Computed values

1. LaPtPd$_2$Ga$_2$ (Cmmm): PBEsol+DMFT electronic specific-heat coefficient γ 7.308 mJ/(mol K²)
2. MgGeO$_3$ (C2/m): PBEsol lowest zone-centre optic mode frequency (negative when imaginary) 103.8 cm^-1, mean high-frequency relative permittivity 3.427, isotropically averaged linear thermal expansion coefficient (TEC) at room temperature 7.493 10⁻⁶/K, thermodynamic Grüneisen parameter γ$_{th}$ at room temperature 0.988, isobaric heat capacity at room temperature 90.90 J/(mol K), absolute entropy at 298.15 K 81.85 J/(mol K); vs measured: MgGeO3 (R-3): linear thermal expansion coefficient 7.77 10⁻⁶/K (333 K, X-ray powder diffraction); MgGeO3 (phase not stated): standard entropy 70.5 J/(mol K) (298 K)
3. Zr$_6$CrAs$_2$ (P$\bar{6}$2m), P = 10 GPa: PBEsol+DMFT electronic specific-heat coefficient γ 17.280 mJ/(mol K²)
4. La5Co6 (Cmmm): r2SCAN E$_{hull}$ 100 meV/atom, cohesive energy per atom 4.33 eV/atom, N(E$_F$) 0.41 per eV per atom, bare Sommerfeld coefficient 10.7 mJ/(mol K²), density 6.78 g/cm3
5. NbNi$_2$Al (110) (P4/mmm), film thickness 13.7 Å: PBEsol+DMFT electronic specific-heat coefficient γ 6.812 mJ/(mol K²)
6. La$_6$Co$_{13}$Bi (I4/mcm): r2SCAN E$_{hull}$ 19 meV/atom, cohesive energy per atom 4.52 eV/atom, N(E$_F$) 0.70 per eV per atom, bare Sommerfeld coefficient 33.2 mJ/(mol K²), density 7.84 g/cm3, SOC-corrected formation energy -0.150 eV/atom
7. Ti$_3$CN$_2$ (Immm): PBEsol+DMFT electronic specific-heat coefficient γ 5.844 mJ/(mol K²)
8. Cr$_3$N (P6$_3$22), -4.5% biaxial (0001) strain at constant perpendicular cell length: PBEsol+DMFT electronic specific-heat coefficient γ 9.984 mJ/(mol K²)
9. BaLaRuO$_4$ (I4mm): PBEsol+DMFT electronic specific-heat coefficient γ 27.321 mJ/(mol K²)
10. Nb$_2$Mo$_4$Si$_5$ (Ibam): r2SCAN E$_{hull}$ 23 meV/atom, cohesive energy per atom 5.84 eV/atom, N(E$_F$) 0.59 per eV per atom, bare Sommerfeld coefficient 15.4 mJ/(mol K²), density 7.35 g/cm3
11. LuPt$_2$Cu$_3$ (R3m): r2SCAN E$_{hull}$ 33 meV/atom, cohesive energy per atom 5.15 eV/atom, N(E$_F$) 0.30 per eV per atom, bare Sommerfeld coefficient 4.26 mJ/(mol K²), density 14.09 g/cm3, SOC-corrected formation energy -0.570 eV/atom
12. Ti$_2$V$_4$Ga$_3$N$_3$ (C2/c): r2SCAN E$_{hull}$ 18 meV/atom, cohesive energy per atom 5.28 eV/atom, N(E$_F$) 0.35 per eV per atom, bare Sommerfeld coefficient 10.0 mJ/(mol K²), density 6.29 g/cm3
13. Li2MoO4 (R-3): harmonic phonons in HSE06 (as a correction to r2SCAN's) HSE06 vibrational entropy S$_{vib}$ at 298 K 130.2 J/(mol K), lattice heat capacity at 298 K from HSE06 harmonic phonons 126.0 J/(mol K), high-to-low edge ratio of the lowest-lying vibrational band gap with the HSE06 hybrid functional (1 for a gapless spectrum) 1.14, ω$_{max}$(Γ) (HSE06, no LO-TO splitting) 955 cm^-1, HSE06 most negative phonon frequency (0 if no imaginary modes) 0 cm^-1, minimum Γ-point optical mode frequency with the HSE06 hybrid functional (imaginary modes negative) 60 cm^-1; vs measured: standard entropy 135.9 J/(mol K) (298.15 K, low-temperature calorimetry), heat capacity 132.4 J/(mol K) (298.15 K, low-temperature calorimetry)
14. TiSnS$_3$ (Pnma): r2SCAN+rVV10 vibrational entropy at 50 K 22.0 J/(mol K), vibrational entropy at 100 K 55.5 J/(mol K), vibrational entropy at 200 K 115.5 J/(mol K), vibrational entropy at 298 K 159.0 J/(mol K), vibrational entropy at 600 K 242.0 J/(mol K), vibrational entropy at 1000 K 305.0 J/(mol K)
15. Hf3Zr5N2 (Ibam): r2SCAN E$_{hull}$ 110 meV/atom, cohesive energy per atom 6.44 eV/atom, N(E$_F$) 0.83 per eV per atom, bare Sommerfeld coefficient 19.5 mJ/(mol K²), density 9.02 g/cm3, SOC-corrected formation energy -0.733 eV/atom
16. amorphous Al62Lu38 oxide: r2SCAN+rVV10 (remark: a learned potential made the glass) vibrational entropy at 300 K 2.12 k_B per atom, E$_{ZPE}$ 78.3 meV/atom